DFT results

## NiAs-type MnSe, transition: Néel
PBE+U linear response, Monte Carlo results
Néel point calculated by the linear-response method: 280 K
expt.: MnSe (Fm-3m): Néel temperature = 150 K (approximate)

## Ni4PdO5 (I4/m)
r²SCAN linear response, Monte Carlo results
Néel point calculated by the linear-response method: 486 K

## RbFeZnAs2 (No. 119)
r²SCAN linear response, Monte Carlo results
Néel point calculated by the linear-response method: 594 K

## VReCl6 (No. 146), transition: Néel
PBE+U linear response, Monte Carlo results
Néel point calculated by the linear-response method: 161 K

## RbFeBeAs2 (No. 131)
r²SCAN linear response, Monte Carlo results
Néel point calculated by the linear-response method: 870 K

## LaBi3Fe4O12 (No. 161)
r²SCAN linear response, Monte Carlo results
Néel point calculated by the linear-response method: 660 K

## KFeS2 (No. 15), transition: Néel
r²SCAN linear response, Monte Carlo results
Néel point calculated by the linear-response method: 310 K
expt.: Néel temperature = 250 K (by neutron diffraction and heat capacity)

## NaNiF3 (No. 221)
r²SCAN linear response, Monte Carlo results
Néel point calculated by the linear-response method: 334 K
expt.: NaNiF3 (orthorhombic distorted perovskite, Pnma): Néel temperature = 149 K

## SrMnIrO6 (P-31c), transition: Néel
r²SCAN linear response, Monte Carlo results
Néel point calculated by the linear-response method: 202 K

## CsReCl4 (No. 15), transition: Néel
r²SCAN linear response, Monte Carlo results
Néel point calculated by the linear-response method: 219 K

## CsCu2F7 (No. 123), transition: Néel
PBE linear response, Monte Carlo results
Néel point calculated by the linear-response method: 535 K

## NaMnAlAs2 (No. 115)
r²SCAN linear response, Monte Carlo results
Néel point calculated by the linear-response method: 387 K

## η-Mn3N2, transition: Néel
r²SCAN linear response, Monte Carlo results
Néel point calculated by the linear-response method: 1201 K
expt.: Néel temperature = 925 K (η, approximate)